Task: estimate the HSE06 hybrid DFT result for Ce5Sm2O13 [R3m] (remark: 4f levels left out).
Answer: calculated least direct gap 2.83 eV

Task: estimate the r²SCAN+rVV10 result for orthorhombic NiRb2S2 [Immm].
Answer: calculated least direct gap 1.37 eV

Task: estimate the HSE06 hybrid DFT result for trigonal AgBiCs2I6 [P-3m1].
Answer: calculated least direct gap 2.72 eV

Q: What does HSEsol give for triclinic Cs2LiNbS4 [P-1]?
A: The calculated least direct gap is 3.50 eV, the density is 3.39 g/cm³ and the energy above competing phases is 5 meV/atom.

Task: estimate the HSEsol result for Rb2LiScP2 [Ibam].
Answer: calculated least direct gap 2.03 eV and density 2.97 g/cm³

Q: What does HSE06 hybrid DFT give for orthorhombic K2S3 [Cmc2_1]?
A: The calculated least direct gap is 2.42 eV.

Q: What does HSE06 hybrid DFT give for rhombohedral RbScTe2 [R-3m]?
A: The calculated least direct gap is 2.28 eV.

Q: What does HSE06 hybrid DFT give for trigonal GeO6Si2 [P3_1]?
A: The calculated least direct gap is 6.58 eV.

Task: estimate the r²SCAN+U result for Li2NiF5 [Immm].
Answer: calculated least direct gap 1.71 eV

Q: What does r²SCANh give for ilmenite NaNbO3?
A: The calculated least direct gap is 5.50 eV, the density is 4.28 g/cm³ and the energy above competing phases is -49 meV/atom.
Experimentally, NaNbO3 (Pbcm) has a smallest direct gap of 4.45 eV (295 K, spectroscopic ellipsometry). Experimentally, NaNbO3 (perovskite type) has a density of 4.556 g/cm³ (X-ray cell volume).

Task: estimate the r2SCAN meta-GGA result for cubic HgKSbSe3 [P2_13].
Answer: calculated least direct gap 2.17 eV

Q: What does HSEsol give for orthorhombic AlSbTeZn [Pmm2]?
A: The calculated least direct gap is 1.50 eV, the density is 4.99 g/cm³ and the energy above competing phases is 49 meV/atom.